Task: estimate the r2SCAN+D3(BJ) result for C3H6NSb in C2/c (under 2 GPa pressure).
Answer: average volume per atom 10.2 A^3/atom
Experiment gives C3H6NSb (C2/c) at ambient pressure a volume of 12.48 Å³/atom (173 K, diffraction).

Q: What does DFT (r2SCAN) give for V2Ru3Pt in I41/amd?
A: The ρλ along the worst axis is 12.7 ×10⁻¹⁶ Ω m².

Task: estimate the DFT (r2SCAN) result for the (100) surface of L21 Ni2CuSn (terminated by half a layer of Ni, with CuSn beneath).
Answer: surface energy γ 1.82 J/m^2

Q: What does r2SCAN+U+rVV10 give for C6H8FeKN3O10 in P2/c?
A: The magnetization M is 0.00 μB/atom.

Task: estimate the PET-OMAD-S (machine-learned potential) result for Ti3GaB4 in Pmmm.
Answer: G_VRH 152.6 GPa, VRH-averaged elastic modulus E 359.8 GPa, isotropic Poisson ratio (VRH) 0.178, longitudinal wave velocity of the polycrystalline aggregate 8.554 km/s, isotropic aggregate VS 5.351 km/s and θD^el 814.8 K

Task: estimate the r2SCAN+rVV10 result for uranyl molybdate (UMoO6) in P21/c.
Answer: ρ 5.74 g/cc, energy above the convex hull of competing phases -12 meV/atom and cohesion energy 6.32 eV atom⁻¹

Task: estimate the r2SCAN+U result for the (021) surface of MnSc2TeO8 in Cmmm (terminated by half a layer of TeO2, with O beneath).
Answer: magnetic moment within the atomic spheres of the uppermost Mn atoms 3.21 μ_B

Q: What does DFT (r2SCAN) give for Li2CaNbF8 in I-4?
A: The magnetic moment at the Nb site is 0.56 μ_B.

Task: estimate the hybrid DFT (HSE06) result for Li6BeO4 in P42/nmc.
Answer: computed Eg^dir 7.15 eV

Task: estimate the r2SCAN+rVV10 result for Co_i in In4As3P in P-43m.
Answer: excess volume of the cell with one added Co atom over the pristine cell 16.5 Å³ and net cell magnetic moment change ΔM for one added Co atom 1.87 μ_B

Q: What does DFT (r2SCAN) give for the (010) surface of jeppeite (K2Ti6O13) in C2/m (ending in K2Ti6O13 over K2Ti6O13)?
A: The ESS − EV (filled surface states) is 0.25 eV and the isotropic surface stress f (tensile positive) is 1.7 N/m.

Task: estimate the r2SCAN+rVV10 result for Cu2As4S3Cl2 in P21/m.
Answer: elastic constant C11 52.2 GPa, elastic constant C12 17.2 GPa, elastic constant C13 11.5 GPa, elastic constant C22 48.8 GPa, elastic constant C23 14.2 GPa and elastic constant C33 40.1 GPa

Q: What does DFT (r2SCAN) give for Ba3TiIr2O9 in P63/mmc?
A: The first moment of the normalized phonon density of states is 299 1/cm, the first-moment Debye temperature is 574 K, the widest gap in the phonon density of states is 118 1/cm, the zero-point energy correction is 55.6 meV/atom and the specific heat cv at 298 K is 0.310 kJ/(kg K).

Q: What does DFT (r2SCAN) give for Ti4Ru3Pd in Pmmm?
A: The D(EF) is 0.77 per eV per atom.

Q: What does EV93 give for TiSiC2 in P63mc?
A: The electron effective mass is 0.43 m_e.

Q: What does DFT (r2SCAN) give for Pd3Sn2 in Ibam?
A: The enthalpy of formation is -0.42 eV atom⁻¹.